Simulation summary

r2SCAN gives Bi$_2$CaS$_2$O$_2$ (space group No. 8) a volume of 24.1 Å³/atom.
r2SCAN predicts that ZnRhLa (space group No. 62) has a volume of 20.6 Å³/atom.
r2SCAN gives CuRb$_6$F$_{12}$ (space group No. 148) a volume of 20.6 Å³/atom.
PBEsol predicts that Al$_3$Ga$_3$InAs$_7$ (space group No. 160) has a volume of 23.5 Å³/atom.
HSE06 gives ordered Ga$_{0.75}$Al$_{0.25}$P$_{0.75}$As$_{0.25}$ (space group No. 38) a volume of 21.0 Å³/atom.
r2SCAN gives K2PuO3 (space group C2/m) a volume of 17.2 Å³/atom.
r2SCAN predicts that a random alloy of VNbB3 (space group Cmcm) has a volume of 9.2 Å³/atom.
optB86b-vdW predicts that Au$_2$BaBAs (space group No. 107) has a volume of 23.3 Å³/atom.
mBEEF predicts that Ni$_2$HfP$_2$ (space group No. 164) has a volume of 13.9 Å³/atom.
r2SCAN+U+rVV10 predicts that C$_{14}$H$_{28}$CoN$_2$O$_{12}$ (space group No. 2) has a volume of 8.4 Å³/atom.
r2SCAN gives Nb$_4$TiTe$_2$Se$_6$ (space group No. 194) a volume of 21.9 Å³/atom.
GFN1-xTB (tight binding) predicts that A15 wolfram (+2% [111] uniaxial strain) has a volume of 17.7 Å³/atom. Experiment gives unstrained W (Pm-3n) a volume of 16.42 Å³/atom (diffraction).
MACE-MPA-0 (machine-learned potential) predicts that MnRu2Y2 (space group No. 71) has a volume of 20.2 Å³/atom.
r2SCAN predicts that ZnAu$_6$Ag$_2$ (space group No. 136) has a volume of 17.1 Å³/atom.
MS1 gives CdSr$_2$O$_2$ClBr (space group No. 107) a volume of 21.5 Å³/atom.
r2SCAN predicts that ordered GaSb$_{0.5}$As$_{0.5}$ (space group No. 187) has a volume of 21.6 Å³/atom.
vdW-DF3-opt2 predicts that θ-triiron carbide has a volume of 9.2 Å³/atom. Measurements on it find a volume of 9.66 Å³/atom (4 K, diffraction).
SevenNet-0 (machine-learned potential) predicts that Fe$_3$Ba$_2$O$_5$ (space group No. 71) has a volume of 15.1 Å³/atom.
r2SCAN predicts that SnBiBaF$_7$ (space group No. 99) has a volume of 15.1 Å³/atom.
BEEF-vdW predicts that Mn$_2$CrI$_6$ (space group No. 12) has a volume of 37.1 Å³/atom.
r2SCAN predicts that TaScYb$_2$O$_6$ (space group No. 14) has a volume of 12.2 Å³/atom.
PBEsol predicts that InAl5AsSb5 (space group P3m1) (at 3 GPa) has a volume of 27.6 Å³/atom.
r2SCAN+SOC gives half-Heusler SnPtSc a volume of 21.5 Å³/atom. As measured, SnPtSc (P-62c) has a volume of 19.13 Å³/atom (diffraction).
PET-OMAD-S (machine-learned potential) gives Bi$_3$PtNi (space group No. 11) (-0.75% [001] uniaxial strain) a volume of 22.9 Å³/atom.